orthorhombic Rb2AgBi intermetallic (Cmcm, No. 63), element: Rb | r2SCAN, harmonic, at constant volume | harmonic heat capacity CV at 298 K (r2SCAN) 98.8 J/(mol K)
hcp hafnium (Hf) | GGA-PBEsol | softest optical mode frequency at q = 0 (negative if unstable) 79.89 cm^-1 | mean linear thermal expansivity at 300 K 6.447 ×10⁻⁶ K⁻¹ | Grüneisen parameter at 300 K 1.152 | Cp(300 K) 25.18 J/(mol K) | S_298.15 44.96 J/(mol K) [measured: linear thermal expansion coefficient 5.9 10⁻⁶/K (hcp, 273 to 1273 K), Grüneisen parameter 0.98, heat capacity 25.7 J/(mol K) (298.15 K, evaluated compilation), standard entropy 43.56 J/(mol K) (hcp, 298.15 K)]
Ni2ZrSi2 (I4/mmm) | GGA-PBEsol | softest optical mode frequency at q = 0 (negative if unstable) 171.6 cm^-1 | mean linear thermal expansivity at 300 K 8.509 ×10⁻⁶ K⁻¹ | Grüneisen parameter at 300 K 1.727 | Cp(300 K) 111.60 J/(mol K) | S_298.15 124.25 J/(mol K)
tetragonal titanium molybdenum hydride Ti2MoH2 (I4/mmm, No. 139), element: Mo | PET-OMAD, harmonic (on a structure that the potential relaxed and DFT didn't) | MLIP ratio of the top to the bottom of the first phonon gap (1 if gapless) 3.55 | vibrational zero-point energy calculated with a machine learning force field 112.4 meV per atom | vibrational entropy at 298 K from a machine-learning potential 84.0 J/(mol K) | lattice specific heat Cv at 298 K (harmonic phonons, ML potential) 74.0 J/(mol K) | Mo phonon band center (MLIP) 200 cm^-1 | rms displacement of Mo along one axis at 298 K from a machine-learned potential 0.060 angstrom